Simulation summary

1. orthoferrite SmFeO$_3$: r2SCAN+U isochoric heat capacity (50 K) 15.0 J/(mol K), isochoric heat capacity (100 K) 40.5 J/(mol K), isochoric heat capacity (200 K) 80.5 J/(mol K), isochoric heat capacity (298 K) 100.0 J/(mol K), isochoric heat capacity (600 K) 117.5 J/(mol K), isochoric heat capacity (1000 K) 122.0 J/(mol K)
2. CeFe2Ge2 (No. 139): r2SCAN energy above hull 2 meV/atom, cohesive energy 4.66 eV/atom, states at Fermi level 0.39 per eV per atom, unenhanced Sommerfeld coefficient 4.65 mJ/(mol K²), density 7.49 g/cm³; vs experimental value: Sommerfeld coefficient 210 mJ/(mol K²) (ThCr2Si2 type, approximate value, heavy fermion)
3. CrNbP (Pnma): r2SCAN energy above hull 0.0 meV/atom, cohesive energy 5.20 eV/atom, states at Fermi level 0.36 per eV per atom, unenhanced Sommerfeld coefficient 2.55 mJ/(mol K²), density 7.14 g/cm³
4. SrYSb (I4/mmm): r2SCAN+rVV10 energy above hull 29 meV/atom, cohesive energy 4.05 eV/atom, states at Fermi level 0.59 per eV per atom, unenhanced Sommerfeld coefficient 4.14 mJ/(mol K²), density 4.98 g/cm³, formation energy with spin-orbit coupling -1.020 eV/atom
5. FeCrP$_2$ (Pmc2$_1$): r2SCAN energy above hull 40 meV/atom, cohesive energy 4.20 eV/atom, states at Fermi level 0.14 per eV per atom, unenhanced Sommerfeld coefficient 1.32 mJ/(mol K²), density 5.87 g/cm³
6. Fe$_2$O$_3$ (ferric oxide) (Ia$\bar{3}$): r2SCAN+U isochoric heat capacity (50 K) 7.5 J/(mol K), isochoric heat capacity (100 K) 32.5 J/(mol K), isochoric heat capacity (200 K) 75.0 J/(mol K), isochoric heat capacity (298 K) 96.0 J/(mol K), isochoric heat capacity (600 K) 116.0 J/(mol K), isochoric heat capacity (1000 K) 121.5 J/(mol K); vs experimental value: Fe2O3 (R-3c): heat capacity 103.9 J/(mol K) (298.15 K, evaluated compilation)
7. Pu$_2$CaNa$_3$S$_6$ (C2/m): r2SCAN energy above hull 0.0 meV/atom, cohesive energy 4.38 eV/atom, states at Fermi level 0.50 per eV per atom, unenhanced Sommerfeld coefficient 14.2 mJ/(mol K²), density 4.68 g/cm³, formation energy with spin-orbit coupling -1.920 eV/atom
8. AlPd$_2$Ta (P4/mmm): PBEsol+DMFT electronic heat capacity coefficient γ 4.924 mJ/(mol K²)
9. Sn$_3$Pr$_5$ (P6$_3$/mcm): r2SCAN energy above hull 0.0 meV/atom, states at Fermi level 0.72 per eV per atom, unenhanced Sommerfeld coefficient 13.52 mJ/(mol K²), density 6.67 g/cm³, net moment without 4f moments 0.69 μB per formula unit, formation energy with spin-orbit coupling -0.804 eV/atom
10. Ti2W2CN (I-4m2): PBEsol+DMFT electronic heat capacity coefficient γ 12.696 mJ/(mol K²)
11. AlNiTb (P$\bar{6}$2m): r2SCAN energy above hull 6 meV/atom, states at Fermi level 0.73 per eV per atom, unenhanced Sommerfeld coefficient 5.16 mJ/(mol K²), density 7.53 g/cm³
12. BiPtS (P2$_1$3): PET-OMAD-S (machine-learned potential) lowest optical phonon at the zone centre (negative if imaginary) 54.58 cm⁻¹, mean linear thermal expansion coefficient at 300 K 8.990 10⁻⁶/K, mean Grüneisen parameter at 300 K 1.552, heat capacity at constant pressure at 300 K 72.06 J/(mol K), entropy at 298.15 K 114.51 J/(mol K)